Cu2 Ge1 S2 Se2 Zn1 [Pmn2$_{1}$], conduction electrons / HSE06+SOC / thermoelectric power (TEP) at room temperature with doping of 1e+18 per cubic centimetre: -270 uV/K / thermoelectric power (TEP) at room temperature with doping of 1e+19 per cubic centimetre: -105 uV/K / thermoelectric power (TEP) at room temperature with doping of 1e+20 per cubic centimetre: -60 uV/K
Cu1 Eu1 [Pm$\bar{3}$m] / r²SCAN / formation energy per atom: -0.04 eV atom⁻¹
Pb3 S1 Se2 [P$\bar{3}$m1], -1.5% biaxial strain in the (0001) plane / PBEsol (remark: without LO-TO splitting) / highest phonon wavenumber at q = 0 (without LO–TO splitting): 205 cm-1
arsenic(III) oxide [R3m], -1% uniaxial strain along [1-100] / SCAN+rVV10 / average volume per atom: 17.6 Å³/atom [experiment: unstrained As2O3 (P21/c): volume 16.56 Å³/atom (diffraction)]
As2 O1 S1 Sr5 [P4/mmm] / r²SCAN+rVV10 / minimum strontium–oxygen bond distance d$_{min}$: 2.37 Å / minimum strontium–sulfur bond distance d$_{min}$: 2.83 Å / minimum strontium–arsenic bond distance d$_{min}$: 3.29 Å
Ga1 In1 S2 [R$\bar{3}$m] / PBEsol / G$_{VRH}$: 19.89 GPa / VRH-averaged elastic modulus E: 53.73 GPa / elastic constant C$_{11}$: 98.98 GPa / elastic constant C$_{12}$: 43.60 GPa / elastic constant C$_{13}$: 43.01 GPa / elastic constant C$_{33}$: 84.27 GPa
Bi2 S6 V3 [P6$_{3}$/mcm] / r²SCAN / bulk modulus B$_{0}$: 56 GPa
ZrAgIn [F-43m] / r²SCAN / density: 7.70 g/cm3 / cohesion energy: 3.81 eV atom⁻¹
zinc-blende gallium(III) arsenide, Hf substitutional on Ga / HSE06 / (+/0) thermodynamic transition level below the conduction band edge: 0.00 eV
Ca1 Cr1 Ni1 P2 [I$\bar{4}$m2] / r²SCAN / average volume per atom: 16.3 Å³/atom
Cu4 Ge2 Hf3(11$\bar{2}$0) surface [P$\bar{6}$2m] / r²SCAN / surface energy: 2.02 J m⁻²
Al1 B1 Ca1 O4(130) surface [Ccc2], outermost layer O, subsurface O (out of 3 O), CaAl, AlO, O$_{2}$B, 2 O (out of 3 O), O and CaB, from the bulk band edges / r²SCAN / E$_{vac}$ − E$_{VBM}$: 8.00 eV